Simulation summary

B1 CsF by r2SCAN → volume 27.2 Å³/atom [measured: volume 27.11 Å³/atom (diffraction)]
trigonal SnCl3 (P31c) by r²SCAN+rVV10 → volume 28.7 Å³/atom
monoclinic ordered Zn0.5Cd0.5Se (Cm) by PET-OMAD-S (machine-learned potential) → volume 25.1 Å³/atom
tetragonal ZnCo6GeC2 (P4/mmm) by LDA → volume 9.7 Å³/atom
triclinic RbSbCO3F2 (P1) by r2SCAN → volume 18.2 Å³/atom
orthorhombic IrSr2B (Cmce) by r2SCAN → volume 27.8 Å³/atom
rhombohedral Na2FeC2O6 (R-3) by r2SCAN → volume 10.5 Å³/atom
tetragonal TlV2S2 (I4/mmm) by PBEsol → volume 18.3 Å³/atom